{"compound": "Hf2V3Co", "space_group": "R-3m", "method": "MACE-MPA-0 (machine-learned potential)", "volume [Å³/atom]": 15.6}
{"compound": "TiCo4Al3", "space_group": "I4/mmm", "system": "at 12 GPa", "method": "r²SCAN", "volume [Å³/atom]": 11.1}
{"compound": "CuAl5", "space_group": "I4/mcm", "method": "SG4", "volume [Å³/atom]": 16.1}
{"compound": "Ba2Rh4Sb3As", "space_group": "P-4m2", "method": "r²SCAN", "volume [Å³/atom]": 22.5}
{"compound": "SnGeSe4", "space_group": "P-42c", "method": "r2SCAN+rVV10", "volume [Å³/atom]": 28.5}
{"compound": "Zn2Ti2SnO7", "space_group": "Cmcm", "method": "r²SCAN", "volume [Å³/atom]": 13.6}
{"compound": "YSc2O4", "space_group": "Cmcm", "method": "r²SCAN", "volume [Å³/atom]": 11.8}
{"compound": "RbHg2In4", "space_group": "Cmmm", "method": "r2SCAN+rVV10", "volume [Å³/atom]": 28.2}
{"compound": "Cd3Pt4Ag", "space_group": "I4/mmm", "method": "HSE12", "volume [Å³/atom]": 16.8}
{"compound": "C16H11ClO", "space_group": "P1", "system": "uniaxially strained by +1.5% along [010]", "method": "rVV10", "volume [Å³/atom]": 9.9, "measured": "unstrained C16H11ClO (P1): volume 10.22 Å³/atom (100 K, diffraction)"}
{"compound": "cryolite-type Na3CuF6", "space_group": "P21/c", "method": "r²SCAN", "volume [Å³/atom]": 11.9}
{"compound": "RbZnInO3", "space_group": "P2_1/m", "method": "r²SCAN", "volume [Å³/atom]": 16.5}
{"compound": "C9H12BrNO3S", "space_group": "P-1", "method": "r2SCAN+rVV10", "volume [Å³/atom]": 9.4}
{"compound": "Ag2ZnSnS4", "space_group": "I-42m", "system": "at 6 GPa", "method": "DFT-LDA", "volume [Å³/atom]": 20.0}
{"compound": "ErIrSi3", "space_group": "I4mm", "system": "uniaxially strained by +1.6% along [001]", "method": "r²SCAN", "volume [Å³/atom]": 17.1}
{"compound": "NbCo2NiSi5", "space_group": "P3m1", "system": "+1.5% uniaxial strain along [1-100]", "method": "r²SCAN", "volume [Å³/atom]": 13.5}